Simulation summary

Task: estimate the DFT (PBE) result for Ti2TaVO8 in P1.
Answer: electronic DOS in a window of about ±0.4 eV centered on the Fermi energy 0.342 states/eV per atom, spin polarisation near the Fermi level 83.47 %, max. atomic spin moment m_s 1.323 μ_B and TiVO4–TiTaO4 mixing energy (Pc endmembers as reference) -42.26 meV atom⁻¹

Task: estimate the DFT (PBEsol) result for the titanium vanadium oxide TiVO4 in P-421m, No. 113 (uniaxial strain ∥ [110]: +2%).
Answer: electronic DOS in a window of about ±0.4 eV centered on the Fermi energy 0.388 states/eV per atom, spin polarisation near the Fermi level 80.75 %, max. atomic spin moment m_s 0.795 μ_B, elastic strain energy 4.648 meV atom⁻¹ and σ (uniaxial, tension positive) 7.165 GPa

Q: What does DFT (r2SCAN) give for a neutral Ni vacancy (V_Ni) (site 2 of 2) in cobalt nickel silicide CoNiSi4 in Imma, No. 74 (24-atom supercell)?
A: The electronic DOS in a window of about ±0.4 eV centered on the Fermi energy is 0.226 states/eV per atom.

Task: estimate the DFT (PBEsol) result for tetracobalt nitride (Co4N) in Pm-3m, No. 221 (antiferromagnetic order between adjacent (111) planes).
Answer: electronic DOS in a window of about ±0.4 eV centered on the Fermi energy 1.681 states/eV per atom and max. atomic spin moment m_s 1.818 μ_B
Measurements on Co4N (Pm-3m) find an ordered moment of 1.75 μB (film, for Co, 17 K, polarised neutron reflectivity at 0.5 T).